Crystal  Symmetry  Theory  Result  measured
monoclinic BaYCuTe3  P21/m  r²SCAN+rVV10  volume 32 Å³ per atom  BaYCuTe3 (Cmcm): volume = 30.44 Å³/atom (diffraction)
hexagonal magnesium telluride  P63/mmc  r²SCAN+rVV10  average atomic basin volume of magnesium from Bader analysis 6.7 Å3; average atomic basin volume of tellurium from Bader analysis 45.3 Å3  -
triclinic Bi3HfZrTa11O36  P1  r²SCANh  heat of formation -2.9 eV atom⁻¹  -
orthorhombic Zr2TiTe2  Cmcm  optB88-vdW  calculated electronic band gap 0.0 eV  -